First-principles data

DFT-r2SCAN predicts that MgTi2Pt3 (P4/mmm, no. 123) has a Fermi-level density of states g(EF) in the presence of SOC of 0.45 per eV per atom and a cohesive energy including spin-orbit coupling of 5.36 eV/atom.
r2SCAN+rVV10 predicts that C12H10CoN4O6V2 (P-1, no. 2) has a valence-band hole effective mass at an angle of 10° to the reciprocal axis a* of 44 m₀.
DFT-r2SCAN predicts that iridium-193 Mössbauer spectra of Ti6IrP2 (P-62m, no. 189) has an isomer shift (IS) at the Ir site relative to Ir metal of 3.15 mm/s.
DFT-r2SCAN gives Pb2MnPaS5 (Cmc21, no. 36) a shortest Mn–S bond length of 2.36 Å, a shortest Pa–S bond length of 2.73 Å and a shortest Pb–S bond length of 2.84 Å.
r2SCAN+U+rVV10 shifted to the HSE06 gap predicts that PuTiBr6 (C2/m) has a calculated optical absorption onset relative to Eg of 0.43 eV, a lowest photon energy with direct absorption coefficient α_dir ≥ 10 μm⁻¹ of 3.46 eV, an α_dir(589 nm) of 0.00 per μm and an ideal PCE at 0.5 μm absorber thickness (direct transitions only) of 7.3 %.
DFT-r2SCAN gives Cu6OF11 (P1, no. 1) an average Bader volume per Cu atom of 8.9 Å³, an average Bader volume per O atom of 12.7 Å³ and an average Bader volume per F atom of 12.3 Å³.
optB88-vdW gives aurous iodide (AuI) (C2/m, no. 12) a volume of 36.2 Å³ per atom. In the lab, AuI (P42/ncm) shows a volume of 32.48 Å³/atom (diffraction).
r2SCAN+rVV10 gives AuInS2 (Ibam) an electron m* (∥ a) of 0.40 m₀, an effective electron mass in the c direction of 0.42 m₀ and an effective electron mass in the b direction of 0.42 m₀.